DFT results

When BaSn5 (P6/mmm) is measured, the Sommerfeld coefficient is 10.8 mJ/(mol K²) (roughly, down to 0.4 K, by relaxation calorimetry, on a single crystal). At the DFT-r2SCAN level, hexagonal BaSn5 intermetallic [P6/mmm] shows an E_hull of 69 meV/atom, a cohesive energy per atom of 3.34 eV atom⁻¹, a DOS at the Fermi level of 0.48 per eV per atom, a Sommerfeld parameter γ from the bare DOS at EF of 6.84 mJ/(mol K²), a theoretical density of 6.66 g/cm³ and a heat of formation with spin-orbit effects included of -0.279 eV atom⁻¹.
In experiments on PtB (hexagonal, P63/mmc), the density is 17.25 g/cm³ (theoretical density from lattice). At the DFT-r2SCAN level, tetragonal platinum monoboride (PtB) [I4/mmm] shows an E_hull of 0.0 meV/atom, a cohesive energy per atom of 6.16 eV atom⁻¹, a DOS at the Fermi level of 0.09 per eV per atom, a Sommerfeld parameter γ from the bare DOS at EF of 0.40 mJ/(mol K²), a theoretical density of 12.5 g/cm³ and a heat of formation with spin-orbit effects included of -0.198 eV atom⁻¹.
At the DFT-r2SCAN level, Pt6AuZn5 [Immm] shows an E_hull of 11 meV/atom, a cohesive energy per atom of 4.26 eV atom⁻¹, a DOS at the Fermi level of 0.24 per eV per atom, a Sommerfeld parameter γ from the bare DOS at EF of 6.8 mJ/(mol K²), a theoretical density of 16.12 g/cm³ and a heat of formation with spin-orbit effects included of -0.495 eV atom⁻¹.
At the PBEsol+DMFT level, monoclinic Pd4CuAg intermetallic [C2/m] (keeping the Pd4CuIn lattice) shows a Sommerfeld parameter γ of 17.532 mJ/(mol K²).
According to DFT-r2SCAN, cubic CoInSn intermetallic [F-43m] has an E_hull of 82 meV/atom, a cohesive energy per atom of 3.39 eV atom⁻¹, a DOS at the Fermi level of 0.66 per eV per atom, a Sommerfeld parameter γ from the bare DOS at EF of 4.68 mJ/(mol K²), a theoretical density of 8.33 g/cm³ and a heat of formation with spin-orbit effects included of 0.075 eV atom⁻¹.
According to DFT-r2SCAN, tetragonal Sc2ZrPt9 intermetallic [P4/mmm] has an E_hull of 0.0 meV/atom, a cohesive energy per atom of 6.53 eV atom⁻¹, a DOS at the Fermi level of 0.55 per eV per atom, a Sommerfeld parameter γ from the bare DOS at EF of 15.5 mJ/(mol K²), a theoretical density of 16.85 g/cm³ and a heat of formation with spin-orbit effects included of -1.096 eV atom⁻¹.
At the r2SCAN+rVV10 level, monoclinic Tl3InNp2Se6 (thallium indium neptunium selenide) [C2/m] shows an E_hull of 41 meV/atom, a cohesive energy per atom of 4.07 eV atom⁻¹, a DOS at the Fermi level of 0.04 per eV per atom, a Sommerfeld parameter γ from the bare DOS at EF of 1.1 mJ/(mol K²), a theoretical density of 7.94 g/cm³ and a heat of formation with spin-orbit effects included of -1.025 eV atom⁻¹.
According to DFT-r2SCAN, tetragonal Ca2PdAuN (calcium palladium gold nitride) [P4/mmm] has an E_hull of 61 meV/atom, a cohesive energy per atom of 4.04 eV atom⁻¹, a DOS at the Fermi level of 0.34 per eV per atom, a Sommerfeld parameter γ from the bare DOS at EF of 4.00 mJ/(mol K²), a theoretical density of 6.93 g/cm³ and a heat of formation with spin-orbit effects included of -0.734 eV atom⁻¹.
According to PBEsol+DMFT, MnP-type cobalt monophosphide (CoP) has a Sommerfeld parameter γ of 2.954 mJ/(mol K²).
At the PBEsol+DMFT level, trigonal NiCuPb2 intermetallic [P-3m1] (keeping the NiCuSb2 lattice) shows a Sommerfeld parameter γ of 4.596 mJ/(mol K²).
At the r2SCAN+U level, cubic CoSc2O4 (cobalt scandium oxide) [Fd-3m] shows a Cv(50 K) of 11.9 J/(mol K), a Cv(100 K) of 44.8 J/(mol K), a Cv(200 K) of 104.3 J/(mol K), a Cv(298 K) of 134.4 J/(mol K), a Cv(600 K) of 163.1 J/(mol K) and a Cv(1000 K) of 170.1 J/(mol K).
According to PBEsol+DMFT, cubic Mn8C (manganese carbide) [Fm-3m] has a Sommerfeld parameter γ of 44.802 mJ/(mol K²).